Computed values

r2SCAN meta-GGA run on CuScZrS4 [Imma], (001) facet, terminated by half a plane of Cu over Sc2S4 and, on the other side, terminated by half a plane of Cu over Zr2S4 finished: averaged surface energy E_surf = 0.68 J m⁻², directionally averaged mean tensile surface stress f = 0.0 N/m
r²SCAN with HSE06 band edges run on BiZn2VO6 [P-1], Pb on Bi's site finished: (0/−1) charge transition level above the VBM = 1.40 eV, (0/−1) charge transition level below the CBM = 2.65 eV
r2SCAN meta-GGA run on SrCaNi4Sn2 [P-6m2] finished: shortest Ni–Sn bond length = 2.52 Å, shortest Ca–Ni bond length = 2.78 Å, shortest Sr–Ni bond length = 2.98 Å
GGA-PBEsol run on YHfB4 [Immm] finished: lowest zone-center optical phonon frequency (negative if imaginary) = 178.2 cm-1, EPC constant λ = 0.250, electronic mean free path at T = 300 K = 17.01 nm
HSE06 + spin-orbit coupling run on Ba3Mg2Cu2Sb4 [P-3m1], conduction-band electrons finished: thermopower S with 1e+19 carriers/cm³ at 900 K = -403 uV/K, thermopower S with 1e+20 carriers/cm³ at 900 K = -328 uV/K, thermopower S with 1e+21 carriers/cm³ at 900 K = -145 uV/K
GGA-PBEsol run on Sr3WO6 [C2/m], biaxially strained by +1% in the (010) plane finished: conduction-band effective mass = 0.93 m₀
r²SCAN+rVV10 with HSE06 band edges run on Pbcn CaB2O4(001) on F-43m TiPtGe(110) finished: band offset VBM(film) − VBM(substrate) = -3.43 eV, band offset CBM(film) − CBM(substrate) = 2.29 eV
r2SCAN meta-GGA run on LaYPdCu [Amm2] finished: La 5d partial density of states at the Fermi level per eV per La atom = 1.04, La 4f partial density of states at the Fermi level per eV per La atom = 0.14, Y 4d partial density of states at the Fermi level per eV per Y atom = 1.18, Pd 4d partial density of states at the Fermi level per eV per Pd atom = 0.099, Cu 3d partial density of states at the Fermi level per eV per Cu atom = 0.084
r²SCAN+rVV10 run on ScPO4(100) covered by Mo(110) finished: film–substrate separation = 2.03 Å
r2SCAN meta-GGA run on BaPbTe2 [R-3m] finished: volume per atom = 39.4 A^3/atom
r2SCAN meta-GGA run on La2RuN3 [Immm] finished: K/G = 1.89, speed of longitudinal sound waves = 6.01 km/s, transverse elastic wave velocity vt = 3.35 km/s, average elastic wave velocity vm = 3.73 km/s, T_Debye = 445 K, lower limit of lattice thermal conductivity = 1.1 W m⁻¹ K⁻¹
HSE06 hybrid DFT run on Sc3RhAl3Sn2 [P-62m] finished: theoretical bandgap = 0.00 eV
r²SCAN+rVV10 run on Tl2PbGe2S6 [C2/c] finished: occupation n_4s per Ge atom = 1.2, barycentre of the filled part of the Ge 4s band referenced to the valence band edge Ev = -10.02 eV, occupation n_4p per Ge atom = 2.2, occupation n_3p per S atom = 4.6, barycentre of the filled part of the S 3p band referenced to the valence band edge Ev = -2.31 eV
r2SCAN meta-GGA run on Li2HgCdF6 [Cm] finished: electron effective mass in a direction tilted 14 degrees from the c axis = 0.47 m₀, electron effective mass at 14° from the normal to the bc plane = 0.50 m₀, electron effective mass along the b axis = 0.57 m₀
r²SCAN with HSE06 band edges run on CaP2O6 [Cc], point defect N_O, on the 4a site, fractional coordinates 0.11, 0.1, 0.54 finished: ZPL position for electron capture by a center of charge 0 = 5.03 eV, lattice reorganization energy λ (e⁻ capture, initial q = 0) = 1.36 eV, mean phonon energy Eph for capture of an electron by the 0 charge state = 91 meV, lower-bound estimate of the Huang–Rhys parameter S for electron trapping in charge state 0 = 14.8, classical nonradiative multiphonon (NMP) barrier for electron capture in charge state 0 = 2.49 eV, emission maximum assuming radiative electron capture by a center of charge 0 = 3.68 eV
r2SCAN meta-GGA run on Hf4TiN4 [I4/m] (remark: the magnetic order is undecided) finished: maximum on-site magnetic moment = 0.17 μB, magnetization = 0.04 T, Fermi-level spin polarization magnitude = 21 %, energy change from FM to the most stable non-FM ordering = 0.0 meV per magnetic atom
GGA-PBE run on pyrite-type MnTe2 finished: heat of formation = -0.11 eV/atom [measured: formation enthalpy -124.7 kJ/mol (powder, 298 K, EMF with liquid electrolyte)]
r²SCAN+rVV10 run on PtS2 [R-3m], at 600 kelvin finished: phonon frequency below which 50% of the heat is carried for a grain size of 100 nm = 95 cm-1, phonon frequency below which 90% of the heat is carried for a grain size of 100 nm = 151 cm-1
HSE12s+SOC run on La2Ru2PbSi [P4mm] finished: density of states within about 0.2 eV of the Fermi energy = 0.696 states/eV per atom
r²SCAN+rVV10 run on Rb3K4NaBr8 [R-3m] finished: EFG Vzz (Rb) = 1.19 ×10²¹ V/m², η of the EFG at Rb = 0.50, magnitude of the Rb quadrupole coupling constant = 3.83 MHz, highest-frequency Rb NQR line = 2.00 MHz, EFG Vzz (Na) = -0.091 ×10²¹ V/m², η of the EFG at Na = 0.00
r2SCAN meta-GGA run on CaLaAlHfO6 [Pc], (11-1) facet finished: surface energy σ = 1.56 J m⁻²
r2SCAN meta-GGA run on Mg5CuAg4 [P4/mmm] finished: shortest Mg–Cu bond length = 2.75 Å, shortest Mg–Ag bond length = 2.84 Å
r2SCAN meta-GGA run on La6Ir3As [P21/m] finished: average La Bader charge = 1.31 e, average Ir Bader charge = -2.04 e, average As Bader charge = -1.75 e
r2SCAN meta-GGA run on Y2Al3Si [R-3m], (21-31) facet finished: vacuum work function = 3.36 eV
r2SCAN meta-GGA run on Np2AsH2Se [P-3m1] finished: average Np Bader charge = 1.76 e, average As Bader charge = -1.26 e, average H Bader charge = -0.57 e, average Se Bader charge = -1.12 e
r²SCAN+U run on Ca2FeIrO6 double perovskite finished: occupation n_3d per Fe atom = 5.7, barycentre of the filled part of the Fe 3d band referenced to the valence band edge Ev = -6.53 eV, occupation n_5d per Ir atom = 6.4, barycentre of the filled part of the Ir 5d band referenced to the valence band edge Ev = -4.58 eV, occupation n_2p per O atom = 5.1, barycentre of the filled part of the O 2p band referenced to the valence band edge Ev = -3.71 eV
r²SCAN, with independent particles run on Pt3CuZn4 [I4/mmm] finished: film extinction coefficient at 248 nm = 1.94, film RI at 248 nm = 1.95
r2SCAN meta-GGA run on Na2O [Fm-3m] (remark: without LO-TO splitting) finished: ω_max(Γ) = 298 cm-1
r2SCAN meta-GGA run on NbGa3 on 4H-SiC(0001) finished: specific interface energy γi = 1.53 J m⁻²
r2SCAN meta-GGA run on Cu2NiSiS4 [Fmm2], at 600 K finished: κL = 3.3 W m⁻¹ K⁻¹, monoisotopic lattice thermal conductivity = 3.3 W m⁻¹ K⁻¹, lattice thermal conductivity at a grain size of 100 nm = 2.0 W m⁻¹ K⁻¹, lattice thermal diffusivity (D_lat) = 1.4 mm²/s, isochoric heat capacity Cv = 2.30 MJ/(m³ K), heat-capacity-weighted anharmonic phonon linewidth as a percentage of frequency = 4.9
r²SCAN+U run on Ni5MnO4(BO3)2 [Pmc21] finished: Ni 3d partial density of states at the Fermi level per eV per Ni atom = 0.15, Mn 3d partial density of states at the Fermi level per eV per Mn atom = 0.52, B 2p partial density of states at the Fermi level per eV per B atom = 0.005, O 2p partial density of states at the Fermi level per eV per O atom = 0.20
r2SCAN meta-GGA run on ZnAlON [Pca21] (remark: signs depend on the cell's orientation) finished: electro-optical coefficient r33 = -1.81 pm/V, electro-optical coefficient r51 = 1.53 pm/V, electro-optical coefficient r13 = 0.86 pm/V, electro-optical coefficient r23 = -0.79 pm/V, electro-optical coefficient r42 = 0.54 pm/V